| formula | space group | system | experimental value | method | result |
|---|---|---|---|---|---|
| antifluorite Mg2Si | - | - | smallest direct gap 2.17 eV (roughly, at 77 K, by reflectivity) | PBE0 | theoretical smallest direct gap 3.210 eV |
| La3Ir2C2Sb | No. 47 | - | - | r2SCAN+rVV10, from the Fermi surface | average plasma frequency 4.82 eV |
| ordered Sc0.5In0.5N | No. 115 | +2% biaxial strain in the (001) plane | - | PBEsol on HSE06 bands with spin–orbit coupling | electron mobility averaged over all directions at 300 K 643.6 cm²/Vs; electron mobility (strain-plane average, 300 K) 710.7 cm²/Vs; electron mobility μ_⊥ (perpendicular to the strained plane, T = 300 K) 509.4 cm²/Vs; hole mobility at 300 K averaged over x, y and z 35.22 cm²/Vs; average hole mobility in the strained plane at 300 K 33.59 cm²/Vs; μ_h,⊥ (⊥ to strained plane, T = 300 K) 38.49 cm²/Vs |
| paratellurite (TeO2) | - | - | smallest direct gap 3.79 eV (alpha-TeO2 (paratellurite), powder, diffuse reflectance spectroscopy) | HSE06 | theoretical minimum direct band gap 4.21 eV |
| L12 Zr3Al | - | at 8 GPa | Zr3Al (Pm-3m) at ambient pressure: resistivity 93 μΩ cm (293 K) | r2SCAN | room-temperature resistivity 30.8 μΩ cm |
| Ti2NiAl3 | Cmcm | - | - | r2SCAN | shear modulus 96 GPa; Young's modulus E 232 GPa |
| ordered PbZr0.5Hf0.5O3 | No. 25 | -1% biaxial strain in the (001) plane | - | HSE06@PBE | theoretical smallest direct gap 3.813 eV |
| K2FeP2O7 | P-421m | - | - | r2SCAN+U | E_f -2.43 eV per atom |
| Ge4Te3I2 | No. 8 | - | - | r2SCAN+D4 | net magnetization 0.00 μ_B/atom |
| CsK2TbCl6 | No. 146 | - | - | PBEsol | max. clamped-film piezoelectric constant e31,f 0.10 C m⁻²; largest ratio of the squared effective piezoelectric coefficient e31,f to the absolute permittivity 0.2 GPa |
| ordered Hf0.2Ti0.8In | No. 83 | - | - | PBEsol | mass density 8.29 g/cm3; total density of states (TDOS) at E_F 0.75 per eV per atom |
| LiSbO3 | No. 148 | temperature: 300, carriers: electrons, doping: 19 | - | r2SCAN | electronic contribution to the dielectric constant as entered in AMSET 3.4 |